Calculated properties

formula; symmetry; experimental value; functional; Mn spin moment [μB]
half-Heusler MnPtSn; F-43m; ordered moment = 3.52 μB (cubic half-Heusler, for Mn, 2 K, powder neutron diffraction); B3LYP; 4.35